Crystal & Space group & Method & Highest vibration at Γ, without the longitudinal shift, in HSE06 [cm⁻¹] & experiment \\
\hline
tetragonal NiNb₂O₆ & P4₂/mnm, no. 136 & HSE06 hybrid DFT & 879 & NiNb2O6 (columbite, orthorhombic, Pbcn): highest zone-centre phonon = 882 cm⁻¹ (powder, 300 K, micro-Raman) \\